Ba$_{2}$HFCl$_{2}$ (space group P$\bar{4}$m2) was studied in PBEsol, where its single-crystal elastic constant C33 equals 59.00 GPa, its single-crystal elastic constant C44 equals 20.24 GPa, its isotropic Poisson ratio (VRH) equals 0.298, its aggregate compressional wave velocity V$_{P}$ equals 3.945 km s⁻¹, its polycrystalline shear wave velocity equals 2.114 km s⁻¹ and its θ$_{D}$ from the mean sound velocity equals 249.9 K.
As measured, NaF (Fm-3m) has a C44 of 28.2 GPa (single crystal). Within OFR2, villiaumite (sodium fluoride) is found to have a single-crystal elastic constant C33 of 119 GPa, a single-crystal elastic constant C44 of 28.8 GPa and a single-crystal elastic constant C66 of 28.8 GPa.
Within HSE06+D3, neodymium phosphate (NdPO$_{4}$) (space group P2$_{1}$/c) is found to have a single-crystal elastic constant C33 of 215 GPa, a single-crystal elastic constant C44 of 60.6 GPa and a single-crystal elastic constant C66 of 56.3 GPa.
ilmenite iron(II) titanate (space group R$\bar{3}$) was studied in r²SCAN, where its single-crystal elastic constant C33 equals 272 GPa, its single-crystal elastic constant C44 equals 57.3 GPa and its single-crystal elastic constant C66 equals 91.3 GPa.
Within PBEsol, CaLa$_{2}$TiO$_{6}$ (space group R3) is found to have a single-crystal elastic constant C33 of 102.4 GPa, a single-crystal elastic constant C44 of 58.93 GPa, an isotropic Poisson ratio (VRH) of 0.287, an aggregate compressional wave velocity V$_{P}$ of 5.703 km s⁻¹, a polycrystalline shear wave velocity of 3.118 km s⁻¹ and a θ$_{D}$ from the mean sound velocity of 435.3 K.
Within GAM, Cs$_{5}$AgO$_{2}$Te (space group P4/mmm) is found to have a single-crystal elastic constant C33 of 23.47 GPa, a single-crystal elastic constant C44 of 4.83 GPa, an isotropic Poisson ratio (VRH) of 0.328, an aggregate compressional wave velocity V$_{P}$ of 2.410 km s⁻¹, a polycrystalline shear wave velocity of 1.219 km s⁻¹ and a θ$_{D}$ from the mean sound velocity of 116.2 K.
Co$_{3}$Al$_{2}$Si$_{3}$O$_{12}$ (space group Ia$\bar{3}$d) was studied in LAK, where its single-crystal elastic constant C33 equals 318 GPa, its single-crystal elastic constant C44 equals 92.2 GPa and its single-crystal elastic constant C66 equals 92.2 GPa.
When YS (Fm-3m) is measured, the C44 is 30 GPa. rock-salt yttrium monosulfide (space group Fm$\bar{3}$m) was studied in revPBE+D3, where its single-crystal elastic constant C33 equals 272 GPa, its single-crystal elastic constant C44 equals 22.1 GPa and its single-crystal elastic constant C66 equals 22.1 GPa.
Within PBEsol, HgInPTe (space group R3m) is found to have a single-crystal elastic constant C33 of 98.21 GPa, a single-crystal elastic constant C44 of 15.59 GPa, an isotropic Poisson ratio (VRH) of 0.337, an aggregate compressional wave velocity V$_{P}$ of 3.431 km s⁻¹, a polycrystalline shear wave velocity of 1.701 km s⁻¹ and a θ$_{D}$ from the mean sound velocity of 182.6 K.
K$_{2}$Ca(CO$_{3}$)$_{2}$ (space group R$\bar{3}$m) was studied in vdW-DF3-opt2, where its single-crystal elastic constant C33 equals 54.6 GPa, its single-crystal elastic constant C44 equals 12.6 GPa and its single-crystal elastic constant C66 equals 43.6 GPa.
Rb2CdCl2Br2 (space group I4/mmm) was studied in SOGGA, where its single-crystal elastic constant C33 equals 35.11 GPa, its single-crystal elastic constant C44 equals 4.20 GPa, its isotropic Poisson ratio (VRH) equals 0.326, its aggregate compressional wave velocity V$_{P}$ equals 2.849 km s⁻¹, its polycrystalline shear wave velocity equals 1.446 km s⁻¹ and its θ$_{D}$ from the mean sound velocity equals 151.5 K.
Within PBEsol, KAg2InCl6 (space group R-3) is found to have a single-crystal elastic constant C33 of 17.86 GPa, a single-crystal elastic constant C44 of 5.03 GPa, an isotropic Poisson ratio (VRH) of 0.328, an aggregate compressional wave velocity V$_{P}$ of 2.754 km s⁻¹, a polycrystalline shear wave velocity of 1.395 km s⁻¹ and a θ$_{D}$ from the mean sound velocity of 153.0 K.
BaNiPdP$_{4}$ (space group I$\bar{4}$m2) was studied in PBEsol, where its single-crystal elastic constant C33 equals 159.8 GPa, its single-crystal elastic constant C44 equals 53.71 GPa, its isotropic Poisson ratio (VRH) equals 0.342, its aggregate compressional wave velocity V$_{P}$ equals 5.324 km s⁻¹, its polycrystalline shear wave velocity equals 2.608 km s⁻¹ and its θ$_{D}$ from the mean sound velocity equals 331.3 K.
kosmochlor (NaCrSi$_{2}$O$_{6}$) was studied in vdW-DF3-opt2, where its single-crystal elastic constant C33 equals 275 GPa, its single-crystal elastic constant C44 equals 66.4 GPa and its single-crystal elastic constant C66 equals 96.8 GPa.
In the lab, Cu3Au (Pm-3m) shows a C44 of 66.3 GPa (single crystal). Within OFR2, L12 Cu$_{3}$Au is found to have a single-crystal elastic constant C33 of 205 GPa, a single-crystal elastic constant C44 of 76.0 GPa and a single-crystal elastic constant C66 of 76.0 GPa.
Within PBE, dwornikite (NiSO$_{4}$·H$_{2}$O) is found to have a single-crystal elastic constant C33 of 89.4 GPa, a single-crystal elastic constant C44 of 33.2 GPa and a single-crystal elastic constant C66 of 32.0 GPa.
As measured, ZrSiO4 (I41/amd) has a C33 of 489.6 GPa (zircon), a C44 of 113.3 GPa (zircon) and a C66 of 48.5 GPa (ultrasonic pulse superposition and phase comparison). Within B3LYP, zirconium silicate (ZrSiO$_{4}$) (space group I4$_{1}$/amd) is found to have a single-crystal elastic constant C33 of 471 GPa, a single-crystal elastic constant C44 of 108 GPa and a single-crystal elastic constant C66 of 50.7 GPa.
Within rVV10, ZrTaSTe$_{3}$ (space group P3m1) is found to have a single-crystal elastic constant C33 of 45.36 GPa, a single-crystal elastic constant C44 of 13.89 GPa and an isotropic Poisson ratio (VRH) of 0.251.